DFT results

When purple plague (AuAl2) (Fm-3m) (wavelength: 633, thickness: 10) is calculated with DFT (PBEsol), the smallest principal plasma frequency ħω_p is 7.63 eV, the Ep,mid/Ep,max of the three principal plasma energies is 1, the photon-energy span of the optically clear window above the lowest-lying plasmon mode is 0.00 eV, the reflectance at 633 nm is 38 %, the plasmonic FOM (−Re ε/Im ε) at 633 nm is 0.39 and the L* colour parameter is 60.
When antifluorite Na2Se (Fm-3m) is calculated with GW (G0W0@PBEsol), the calculated band gap is 3.64 eV.
We ran DFT (r2SCAN) on Na6Cr2O9 (Fm-3m) and found that its net magnetization is 0.00 μB per atom.
We ran r2SCAN+rVV10 on NaAc2Cu3O6 (C2/m) and found that its ΔHf is -2.05 eV per atom.
When Sn5P3F2 (R-3m) is calculated with DFT (r2SCAN), the density ρ is 5.35 g/cm3, the E_hull (compound itself excluded from the hull) is 128 meV atom⁻¹, the cohesive energy is 3.43 eV per atom and the Fermi-level density of states is 0.24 per eV per atom.
When Cu5Mn4F18 (C2) is calculated with DFT (r2SCAN), the E_hull (compound itself excluded from the hull) is 18 meV atom⁻¹.
When Nb3Ru2CuSn3(021) surface (Cc) is calculated with DFT (r2SCAN) (remark: may be polar), the specific surface energy is 1.95 J m⁻².
We ran GLLB-SC on Pb6SeTe5 (P2/m) (remark: doubtful) and found that its orientationally averaged effective hole mass (harmonic average) is 0.119 m_e.
When NaMgPO4 (P21/c) is calculated with DFT (r2SCAN), the net magnetization is 0.00 μB per atom.
When NaCl (external pressure of 6 GPa) is calculated with DFT (PBE), the V/N is 19.5 A^3/atom. Experiment gives NaCl (Fm-3m) at ambient pressure a volume of 22.42 Å³/atom (295 K, diffraction).
We ran DFT (r2SCAN) on Bi2InS4 (R-3m) and found that its density ρ is 6.03 g/cm3, its E_hull (compound itself excluded from the hull) is 124 meV atom⁻¹, its cohesive energy is 3.09 eV per atom and its Fermi-level density of states is 0.61 per eV per atom.
When Nb2AlC MAX phase is calculated with AM05, the density of electronic states g(E) within roughly 0.2 eV on either side of the Fermi level is 0.395 states/eV per atom.
We ran r2SCAN+D3 on BiCdO2Br (I4mm) and found that its ΔHf is -1.25 eV per atom.
We ran r2SCAN+U on Pb2FeVO6 (Cm) and found that its density ρ is 7.76 g/cm3.
We ran RPBE against the same structure on BaNiP (Pnma) (compare: structure) and found that its RPBE energy above the lower-energy polymorph in the attempt's report is 50 meV atom⁻¹.
When RbN3 (Cmcm) is calculated with r2SCAN+rVV10, the mean refractive index change per unit pressure is 30.31 10⁻³ per GPa, the maximum stress-optic coefficient is 83.8 per TPa, the maximum M2 (longitudinal acoustic mode) is 122.18 10⁻¹⁵ s³/kg and the max. Brillouin FOM (n⁷p²/ρv) is 1316.5 10⁻⁹ m² s/kg.
We ran hybrid DFT (HSE06) on CeOBr2 (P63/mmc) and found that its calculated band gap is 1.97 eV.
When Mo3Ti (Pm-3n) is calculated with EAM (force field) (remark: without LO-TO splitting), the ω_max(Γ) is 331 1/cm.
When SrFe2Al6Si3 (P6/mmm) is calculated with DFT (r2SCAN), the net magnetization is 0.00 μB per atom.
We ran DFT-LDA on a sheet of PdPtSTe (R3m) (2 layers) and found that its calculated band gap is 0.00 eV.
We ran DFT (PBEsol) on TiNb2 (P-3m1) (constrained to the TiW2 lattice) and found that its C13 is 178.8 GPa, its C33 is 300.9 GPa, its C44 is 54.84 GPa, its ħω_p (directional average) is 5.502 eV, its free-carrier plasma energy in the ab plane is 5.023 eV and its Drude plasma frequency for light polarized along c is 6.354 eV.
We ran r2SCAN, of the electrons alone, at long wavelengths on SnS2 (Fd-3m) and found that its linear birefringence is 0.000 and its refr. index is 2.541. Measurements on SnS2 (CdI2 type, P-3m1) find a size of the birefringence of 0.69 (single crystal, at 690 nm). Measurements on SnS2 (P-3m1) find a refractive index of 2.85 (at 589 nm, middle principal value).
When ZrTiO4 (P-4m2) is calculated with DFT (PBE), the calculated minimum vertical band gap is 2.442 eV. As measured, ZrTiO4 (alloy, Pbcn) has a band gap of 3.65 eV (diffuse reflectance at room temperature).
We ran DFT (PBE) on PbSeO3 (Pnma) and found that its calculated band gap is 3.09 eV. Experiment gives PbSeO3 (P21/m) a band gap of 3.17 eV.